composition & method & volume of the unit cell [Å³] \\
\hline
BaCrO3 (6H, P63/mmc, 30 atoms per cell) & experiment & 375.4 \\
AlSb2Te2BrCl4 (C2/c, Z = 8, 100 K, diffraction) & experiment & 2280 \\